Table 4. Ionization energy of some elements
Element	IE (eV)
bromine	11.81
krypton	14.00
rubidium	4.18
strontium	5.69